First-principles data

Experiment gives Sr2MoO4 (I4/mmm) a Sommerfeld coefficient of 11.97 mJ/(mol K²) (below 10 K, by heat-pulse calorimetry, on a polycrystal). We ran PBEsol+DMFT on layered perovskite Sr2MoO4 (I4/mmm) and found that its Sommerfeld coefficient γ is 11.998 mJ/(mol K²).